AlBAs2 [P-4m2], +1% uniaxial strain along [100]
functional: DFT-PBEsol
lattice parameter c: 5.405 Å
calculated density: 4.292 g/cm^3
mean nearest-neighbour (NN) spacing: 2.219 Å
shortest center-to-vertex distance in the Al coordination polyhedron: 2.404 Å
d_max from Al to its first coordination shell: 2.410 Å
average strain perpendicular to the loading direction: -0.181 %

beryllium [No. 194]
functional: DFT-PBEsol
remark: doubtful
ρ(300 K): 3 μΩ-cm
lab value: resistivity 4 μΩ cm (hexagonal)

USb [R-3m]
functional: DFT-PBE
heat of formation: -0.2 eV per atom
lab value: USb (Fm-3m): formation enthalpy -138.1 kJ/mol (298.15 K, National Bureau of Standards selected thermochemical value)

stannous sulfide, free-standing 2D crystal, same cell size and shape as SnSe
functional: optB86b-vdW
remark: doubtful
direction-averaged hole mass mh (harmonic mean): 1.357 m_0

Ag1 Co3 [No. 139]
functional: EAM (force field)
remark: without LO-TO splitting
highest Γ-point phonon frequency: 261 cm⁻¹

SnSiF6 [P3]
functional: DFT-r2SCAN
optical dielectric constant: 2.49
lowest Γ-point optical vibrational wavenumber: 20 cm⁻¹
highest zone-centre vibrational frequency including the LO shift: 824 cm⁻¹
average polar-mode frequency ⟨ω⟩: 21 cm⁻¹

vanadium antimonate [No. 11]
functional: r2SCAN+rVV10
average volume per atom: 15 Å3/atom

Cl3 H5 N1 P1 [No. 4]
functional: r2SCAN+D4
calculated minimum direct energy gap: 4.25 eV

F8 Mn1 V1 [No. 12]
functional: r2SCAN+U+rVV10
net spin moment: 0.0 μB/atom

CoPS3 [C2/m]
functional: rVV10
remark: doubtful: differences from other cells or methods may come from unequal k-meshes, smearings or other settings; without LO-TO splitting
highest Γ-point phonon frequency: 505 cm⁻¹
lab value: highest zone-centre phonon 583.9 cm⁻¹ (single crystal, 295 K, Raman)

rubidium germanium trichloride [No. 11]
functional: DFT-PBE
heat of formation: -1.4 eV per atom

diaspore (aluminum oxide hydroxide) [No. 62]
functional: r2SCAN+rVV10
net spin moment: 0.0 μB/atom

Li1 Si8 [No. 215]
functional: DFT-r2SCAN
calculated density: 2.32 g/cm^3
formation energy ΔEcp relative to the most competing phases: 113 meV per atom
cohesive energy per atom: 4.26 eV per atom
Fermi-level density of states: 0.28 per eV per atom

As1 Bi1 Ca2 O6 [No. 36]
functional: DFT-PBE
heat of formation: -2.1 eV per atom

Fe6 Ge4 Nb1 Si2 [No. 191]
functional: DFT-PBE
heat of formation: -0.3 eV per atom

Ge1 Nb12 Sb2 Sn1 [No. 202]
functional: linear response in r2SCAN
electron-phonon mass enhancement parameter λ: 1.33

Al4 Ta1 W1 [No. 123]
functional: DFT-PBEsol
remark: without LO-TO splitting
highest Γ-point phonon frequency: 343 cm⁻¹

magnesium tetrahydroaluminate [No. 3]
functional: r2SCAN+rVV10
calculated density: 1.44 g/cm^3
formation energy ΔEcp relative to the most competing phases: 41 meV per atom
cohesive energy per atom: 2.64 eV per atom
lab value: MgAl2H8 (P-3m1): density 1.1 g/cm³

Bi2 Sb4 Te9 [No. 12], free-standing 2D crystal, 2 ML
functional: PBE+D3(BJ)
cleaving energy: 0.5 J/m^2

C1 Hf1 Nb1 Si1 [No. 123]
functional: DFT-PBEsol
average volume per atom: 15 Å3/atom

ZrMnNi4 [F-43m]
functional: DFT-r2SCAN
calculated density: 8.24 g/cm^3
formation energy ΔEcp relative to the most competing phases: -4 meV per atom
cohesive energy per atom: 4.98 eV per atom
Fermi-level density of states: 0.62 per eV per atom

K2 O6 Ru1 Ta1 [No. 123]
functional: DFT-r2SCAN
calculated minimum direct energy gap: 0.34 eV

Al1 B2 N3 [No. 119], ε_biax = -0.8% in the (001) plane
functional: PBE0@PBE
calculated electronic band gap: 5.1 eV

GdNiC2 [Cc]
functional: DFT-r2SCAN
largest atomic magnetic moment: 6.97 μB
magnetic polarization J: 0.00 T
absolute value of the spin polarization at EF: 0.0 %
energy change from FM to the most stable non-FM ordering: -5 meV per magnetic atom

C2 Si1 Sn1 [No. 156]
functional: DFT-r2SCAN
minimum optical phonon frequency ω_min at the Γ point (imaginary modes negative): 175.8 cm⁻¹
average electronic part of the relative permittivity: 7.756
direction-averaged n(0): 2.785
birefringence (ne − no): 0.142

Sb(OH)2Br [Fmm2]
functional: DFT-HSE06
calculated minimum direct energy gap: 3.39 eV

Mg1 Ni2 Sn1 [No. 225]
functional: DFT-PBE
average volume per atom: 15 Å3/atom
lab value: volume 14.17 Å³/atom (diffraction)

Cd2 Cl1 P1, free-standing 2D crystal, 180°-twisted bilayer, Cd-on-Cl stacking
functional: PBE+D3(BJ)
bilayer E_bind per unit area: 0.273 J/m^2

Mo3 S6 Se2 W1 [No. 8], 6 GPa
functional: DFT (LDA)
direction-averaged hole mass mh (harmonic mean): 0.581 m_0

Br1 Cl1 Na2 [No. 123]
functional: TPSS
enthalpy of mixing ΔH_mix from the Fm-3m end members NaCl and NaBr: 11.03 meV per atom

O4 Pd1 U1 [No. 139]
functional: r2SCAN+rVV10
B0: 151 GPa

Au7 Cs4 Sn2 [No. 166]
functional: linear response in r2SCAN
electron-phonon mass enhancement parameter λ: 0.47